Calculated properties

CsCl-type CsI (geometry: r2SCAN-rVV10) was studied in G0W0 from r²SCAN, plus r²SCAN's shift by spin-orbit coupling, where its computed energy band gap equals 6.09 eV. When it is measured, the band gap is 6.1 eV (CsCl type, mostly low-temperature values). Within HSE, ZrAu5P (P4/mmm) is found to have a computed energy band gap of 0.00 eV. Within HSE03, Nb6AlIn (Pm-3) is found to have a computed energy band gap of 0.00 eV. Within r²SCAN, SrAg2Si2 (I4/mmm) is found to have a computed energy band gap of 0.00 eV. C2H4N2S2 (P21/c) was studied in HISS+SOC, where its computed energy band gap equals 3.59 eV. Hf2PtSe3STe2 (Cm) was studied in OFR2, where its computed energy band gap equals 0.26 eV. Within HSE, ZnSc6S5 (C2/m) is found to have a computed energy band gap of 0.00 eV. Within HSE06@PBE, Au5FCl4 (I4/mmm) is found to have a computed energy band gap of 1.87 eV. Within r²SCAN+rVV10, AgMoPO4F2 (I-4) is found to have a computed energy band gap of 0.78 eV. Sn3SeS2 (P-3m1) was studied in HSE, where its computed energy band gap equals 0.00 eV. Within HSE, Na2HfSeO6 (R-3) is found to have a computed energy band gap of 4.02 eV. Within r²SCAN+rVV10, NaScIn2I6 (R3) is found to have a computed energy band gap of 2.10 eV. Within HSE, Y4NiTe3 (Cmmm) is found to have a computed energy band gap of 0.00 eV. Within HSE, KBe2BO3F2 (R32) (-2.25% biaxial strain in the (10-10) plane, other dimensions held) is found to have a computed energy band gap of 8.31 eV. Experimentally, unstrained KBe2BO3F2 (R32) has an optical gap of 8.43 eV (UV absorption edge). Within HSE, C8H14CoO12 (P-1) is found to have a computed energy band gap of 3.14 eV. Within r²SCAN, Nd3Ru4Ge13 (Pm-3n) (remark: 4f levels left out) is found to have a computed energy band gap of 0.00 eV. Within HISS, C6H4F8N2O6 (P-1) is found to have a computed energy band gap of 7.33 eV. Nb2WSi3C6 (P3m1) (-1% uniaxial deformation along [1-100]) was studied in HSE, where its computed energy band gap equals 0.00 eV. Within HSE, HfVGe (P4/nmm) is found to have a computed energy band gap of 0.00 eV. Within M06-SX, Ga3AlN4 (Pmm2) is found to have a computed energy band gap of 3.99 eV. In experiments on Al0.25Ga0.75N (alloy), the optical gap is 4.2 eV (film, nanostructure, 10 K, approximate absorption edge, waveguide layer in GaN quantum dot heterostructure, photoluminescence excitation). Within r²SCAN+rVV10, C12H22N4O10 (P-1) is found to have a computed energy band gap of 4.74 eV. Within HSE, Rb2NpO4 (I4/mmm) is found to have a computed energy band gap of 3.47 eV. Within BLYP, In5Al2P4As3 (R3m) ((0001)-plane biaxial strain: +2.4%, cell clamped out of plane) is found to have a computed energy band gap of 0.25 eV. Within HSE, CdBe4S2Se3 (Imm2) (uniaxial [010] strain of +3%, laterally clamped) is found to have a computed energy band gap of 3.05 eV.